{"compound": "α-lithium magnesium nitride", "space_group": "#216", "method": "DFT-LDA", "calculated electronic band gap [eV]": 2.45, "experiment": "LiMgN (alloy, Fm-3m): band gap 3.2 eV (photoacoustic spectroscopy)"}